Simulation summary

BLYP gives tetragonal Ge3 Pb1 (P-4m2) ((110) plane strained biaxially by -0.5%) an electronic DOS in a window of about ±0.2 eV centered on the Fermi energy of 0.190 states/eV per atom, an average band velocity magnitude at E<sub>F</sub> of 5.767 10⁵ m/s, an E<sub>strained</sub> − E<sub>unstrained</sub> of 0.228 meV atom⁻¹ and an average in-plane normal stress (+ tensile, − compressive) of -0.277 GPa.
HSE06 predicts that MnFe2Cl8 (C2/m) has a theoretical smallest direct gap of 2.90 eV.
r2SCAN predicts that a (0001)-oriented rhombohedral Fe5 Ni1 O8 surface (R-3m) (terminated by Ni over Fe) has a WF of 3.0 eV.
r2SCAN+rVV10 predicts that orthorhombic S2 Sn1 Sr1 (Pmn2<sub>1</sub>) has a C11 of 94.2 GPa, a C12 of 16.4 GPa, a C13 of 45.0 GPa, a C22 of 116 GPa, a C23 of 15.0 GPa and a C33 of 73.9 GPa.
LDA gives a (010)-oriented rhombohedral Cd1 Hg2 Te5 Zn2 surface (R3m) (t<sub>film</sub> = 8.9 Å) (remark: doubtful: it includes the strain energy of another functional's geometry) an E<sub>surf</sub> of 0.3 J/m².
HSE06 predicts that tetragonal C1 Si2 (P4<sub>2</sub>/ncm) has a theoretical VBM–CBM gap of 1.7 eV.
r2SCAN predicts that monoclinic Fe5 Si1 (C2/m) has an EFG tensor eigenvalue V<sub>zz</sub> for Si of 1.66 ×10²¹ V/m² and an EFG asymmetry parameter η at the Si site of 0.40.
HSE06 predicts that Si on La's site next to Sr on La's site in hexagonal La2O3 (P-3m1) has a donor level (+1/0) above E<sub>v</sub> of 0.73 eV, a donor level (+1/0) below E<sub>c</sub> of 4.57 eV, a transition level (0/-2) above E<sub>v</sub> of 4.79 eV and a transition level (0/-2) below E<sub>c</sub> of 0.52 eV.
r2SCAN gives tetragonal Co1 Cr2 Pt9 (P4/mmm) a Cr 3d contribution to N(E<sub>F</sub>) in states per eV per Cr atom of 1.13, a Co 3d contribution to N(E<sub>F</sub>) in states per eV per Co atom of 0.70 and a Pt 5d contribution to N(E<sub>F</sub>) in states per eV per Pt atom of 0.99.
r2SCAN shifted to the HSE06 gap gives monoclinic Eu1 O7 Si2 Y1 (C2) a refractive index in the long-wavelength limit of 1.71, an electronic dielectric constant of 2.91, an index of refraction n for 589 nm light of 1.73, a static electronic birefringence of 0.064, a birefringence at a wavelength of 589 nm of 0.075 and an Abbe's number of 29.
r2SCAN+U predicts that orthorhombic O5 P1 Rb1 V1 (P2<sub>1</sub>2<sub>1</sub>2<sub>1</sub>) (at 600 kelvin) has a third- to second-order force ratio F<sub>3</sub>/F<sub>2</sub> in percent at classical thermal displacements of 20.
r2SCAN predicts that Ba2HfZrN4 (P4mm) has a per-axis rms displacement of Ba atoms from equilibrium at 0 K of 0.039 Å, a per-axis rms displacement of Hf atoms from equilibrium at 0 K of 0.028 Å, a per-axis rms displacement of Zr atoms from equilibrium at 0 K of 0.032 Å and a per-axis rms displacement of N atoms from equilibrium at 0 K of 0.061 Å.
SevenNet-l3i5+D3(BJ) (machine-learned potential) predicts that orthorhombic Al1 In1 S3 (Cmc2<sub>1</sub>) has a lowest zone-centre optic mode frequency (negative when imaginary) of 37.31 1/cm.
r2SCAN gives YMg11Rh (C2/m) a mean atomic volume of 22 Å³ per atom.
r2SCAN+rVV10 predicts that NaTl2MgBr5 (Cmc21) has an energy above the convex hull of 59 meV atom⁻¹, a cohesive energy per atom of 3.02 eV atom⁻¹, a crystal density of 5.18 g/cm3 and a formation enthalpy with spin-orbit coupling of -1.304 eV atom⁻¹.
r2SCAN gives orthorhombic Ag1 Cu1 Hf1 Se3 (Cmcm) a 4d orbital population per Ag atom (occupied states) of 9.9, a mean energy of the filled silver 4d states measured from the valence band edge of -3.92 eV, a 3d orbital population per Cu atom (occupied states) of 9.7, a mean energy of the filled copper 3d states measured from the valence band edge of -2.70 eV, a 5d orbital population per Hf atom (occupied states) of 2.8 and a 4p orbital population per Se atom (occupied states) of 4.7.
HSE06 gives a complex of boron-site magnesium and antisite nitrogen on the boron sublattice in h-BN (remark: Mg_B–N_B(-2) has rearranged away from the named sites; some electrons of Mg_B–N_B(-2) may be the host's own; the host may rearrange around Mg_B–N_B(-2)) a double acceptor level (-1/-2) above E<sub>v</sub> of 5.06 eV and a double acceptor level (-1/-2) below E<sub>c</sub> of 0.49 eV.
r2SCAN+rVV10 gives amorphous Zn<sub>0.65</sub>Sn<sub>0.35</sub>O<sub>1.35</sub> (remark: a learned potential made the glass; this method failed its lab check; its conductivities tend to be low) a thermal conductivity at room temperature from Allen-Feldman theory of 0.816 W/mK and a thermal diffusivity (300 K) of 0.308 mm²/s.
r2SCAN predicts that monoclinic Ag1 La3 Ni1 (C2/m) has a Fermi-level density of states of 0.99 per eV per atom.
r2SCAN with HSE06 band edges gives antisite chlorine on the oxygen sublattice in monoclinic Cl1 Dy1 Mo1 O4 (C2/m) (lattice site 8j, frac. coords. 0.2 0.31 0.15, grown under conditions where the defect forms most readily) a formation energy for E<sub>F</sub> in the middle of the band gap of 1.03 eV.
HSE06 predicts that orthorhombic Cu3 P1 Se4 (Pmn2<sub>1</sub>) has a mean atomic volume of 21 Å³ per atom. As measured, it has a volume of 20.45 Å³/atom (diffraction).
r2SCAN gives a (010)-oriented monoclinic La1 P7 surface (P2<sub>1</sub>/c) (terminated by P over P, P and La) an E<sub>surf</sub> of 0.8 J/m².
r2SCAN predicts that a (112)-oriented triclinic O10 Sn4 Zr1 surface (P-1) has an E<sub>surf</sub> of 1.2 J/m².
r2SCAN predicts that tetragonal B1 Li1 Si2 (P4<sub>2</sub>/nmc) has an EFG tensor eigenvalue V<sub>zz</sub> for Li of -0.077 ×10²¹ V/m², an EFG asymmetry parameter η at the Li site of 0.88, an unsigned quadrupole coupling constant (QCC) of Li of 0.074 MHz, a highest Li NQR frequency of 0.042 MHz, an EFG tensor eigenvalue V<sub>zz</sub> for B of 0.30 ×10²¹ V/m² and an EFG asymmetry parameter η at the B site of 0.21.
HSE06 gives monoclinic Ca1 Ga1 O6 Sc1 Si1 (P2<sub>1</sub>/c) a theoretical VBM–CBM gap of 6.3 eV.
DD-r2SCANH predicts that zinc-blende MgSe (F-43m) (+3% biaxial strain in the (110) plane) has a theoretical VBM–CBM gap of 4.1 eV. Experimentally, unstrained MgSe (zincblende, F-43m) has a band gap of 4.0 eV.
r2SCAN+rVV10 predicts that rhombohedral Pd1 Sr2 Zn1 (R3m) has a K<sub>0</sub> of 27 GPa.
r2SCAN+rVV10 gives La2MnScSe6 (P21/c) a K/μ of 2.28, a longitudinal elastic wave velocity (v<sub>l</sub>) of 4.26 km/s, a transverse elastic wave velocity v<sub>t</sub> of 2.24 km/s, an average sound speed v<sub>avg</sub> of 2.51 km/s, a Θ<sub>D</sub> of 256 K and a κ<sub>L</sub>,min of 0.57 W/mK.
r2SCAN+DMFT at 600 K with a fixed double counting, paramagnetic gives cubic Mn1 S2 (Pa-3) (double counting: fixed, bands: r2scan, kelvin: 600) a paramagnetic DMFT band gap of 0.0 eV, a largest dynamically screened local magnetic moment along a single axis in the paramagnetic phase (DMFT) of 1.10 μ_B and a maximum root-mean-square z component of the instantaneous local moment in DMFT of 1.79 μ_B.
r2SCAN+rVV10 predicts that monoclinic Br8 Eu1 Ga2 (C2/m) has a mean atomic volume of 34 Å³ per atom.
r2SCAN shifted to the HSE06 gap predicts that orthorhombic Cd1 Cr2 S1 Se3 (Imm2) has a refractive index in the long-wavelength limit of 2.93, an electronic dielectric constant of 8.56, an index of refraction n for 589 nm light of 3.65, a static electronic birefringence of 0.008, a birefringence at a wavelength of 589 nm of 0.063 and a threshold energy for direct absorption of 1 per micrometer of 1.91 eV.
r2SCAN predicts that Sr2Ni4AlGe3 (P-4m2) has a mean atoms-in-molecules (AIM) charge on Sr of 1.35 e, a mean atoms-in-molecules (AIM) charge on Ni of -0.69 e, a mean atoms-in-molecules (AIM) charge on Al of 1.37 e and a mean atoms-in-molecules (AIM) charge on Ge of -0.43 e.